Computed values

According to PBEsol ΔSCF, scaled to measurement, Al₄CaMgN₈Sr₄ (C2, No. 5) has a predicted lowest Ce³⁺ 4f → 5d excitation energy of 2.04 eV.